| formula | symmetry | case | method | result | experiment |
|---|---|---|---|---|---|
| cadmium monosulfide (CdS) | Cmc2₁ | - | PBEsol | lattice constant a 4.131 Å; lattice constant b 7.152 Å; lattice constant c 6.721 Å; density 4.833 g/cm³; mean distance to the nearest neighbour 2.525 Å; mean distance from S to its 4 nearest neighbours 2.526 Å | CdS (greenockite, P63mc): density 4.9 g/cm³ (298 K) |
| LiBe₂B₂ | I4₁/amd | - | PBEsol | computed band gap 0.0 eV | - |
| SrCdO₂ | R-3m | - | a fit to the RPA's screening (on r2SCAN's bands) | inverse range of the screening 1.42 Å⁻¹ | - |
| NbVN₂ | P-6m2 | - | PBEsol | density 7.464 g/cm³; mean distance to the nearest neighbour 2.110 Å; lattice constant a 2.837 Å; lattice constant c 5.484 Å; mean distance from the Nb site to its 6 nearest neighbours 2.192 Å | - |
| SrTh₂N₂F₄ | I4/mmm | - | r2SCAN+rVV10 | net magnetic moment 0.0 μB/atom | - |
| KO₃Br | R3m | external pressure of 1.5 GPa | PBEsol | volume 16 Å³/atom | KO3Br (R3m) at ambient pressure: volume 16.95 Å³/atom (diffraction) |
| Ca(N3)2 | Fddd | gap: own, wavelength: 589, thickness: 500 | r2SCAN with independent particles and r2SCAN's gap | electronic permittivity by independent particles 4.02 | - |
| TlGeBr₃ | R3c | - | r2SCAN | net magnetic moment 0.0 μB/atom | - |
| aluminium nitride (AlN) | - | (10-10) facet, thickness t = 8.1 Å | PBE | surface ionization energy 5.6 eV | AlN (P63mc): surface ionisation energy 9.5 eV (air-exposed epitaxial film, unchanged after sputter and anneal, synchrotron ARUPS) |
| CdBeSSe | P3m1 | - | HSEsol | computed smallest direct gap 2.868 eV | - |
| Rb2ThF6 | P-62m | - | HSE06 | computed band gap 8.7 eV | - |
| K₆LaSb₃ | C2/m | - | HSE06 | computed least direct gap 1.74 eV | - |
| MgInAlO₄ | R3m | - | PBEsol | bulk modulus 167 GPa | - |
| tolbachite (copper dichloride) | - | - | PBE0 | largest spin moment on one atom 0.656 μB | ordered moment 0.5 μB (monoclinic layered, for Cu, 2 K, neutron powder diffraction) |
| Li3Ca4Rh9B2 | R-3m | - | the learned potential PET-MAD, at its own relaxed structure and not DFT's | volume in a learned potential, at its own relaxed structure 15.26 Å³ per atom; formation energy in a learned potential, at its own relaxed structures -0.299 eV per atom; energy above rivals in a learned potential, at its own relaxed structures 162 meV per atom | - |
| indium monoantimonide (InSb) | - | - | r2SCAN | density 5.58 g/cm³; energy above competing phases -233 meV/atom; cohesive energy 2.72 eV/atom; states at Fermi level 0.001 per eV per atom | density 5774 kg/m³ (zincblende, 300 K), cohesive energy 2.8 eV per atom (zincblende) |
| WVN | R3m | - | PBEsol | elastic Debye temperature 426.0 K | - |
| Bi₂OS₂ | P4/nmm | - | HSE06 | computed band gap 1.3 eV | optical gap 0.99 eV (from a Tauc plot that assumes a direct transition, at an unstated temperature, by diffuse reflectance, on a powder) |
| Sc₆MgZnN₂ | Fm-3m | - | r2SCAN | density 3.65 g/cm³; cohesive energy 4.68 eV/atom; states at Fermi level 0.53 per eV per atom | - |
| Pt₂Sn₃ | P6₃/mmc | - | r2SCAN | bulk modulus 119 GPa | - |
| BaSrNiPoO6 | I-4 | - | r2SCAN+U | formation energy -2.0 eV/atom | - |
| 2H-SnS2 | P-3m1 | +1% biaxial strain in the (0001) plane, other dimensions held | GW (G₀W₀@PBE) | computed band gap 1.9 eV | unstrained SnS2 (hexagonal, P-3m1): band gap 2.3 eV |
| K₂MgBeP₂ | Ibam | - | r2SCAN | density 2.16 g/cm³; cohesive energy 2.95 eV/atom | - |
| GaAlP2 | P3m1 | - | r2SCAN | lowest optical phonon at the zone centre (negative if imaginary) 77.42 cm⁻¹ | - |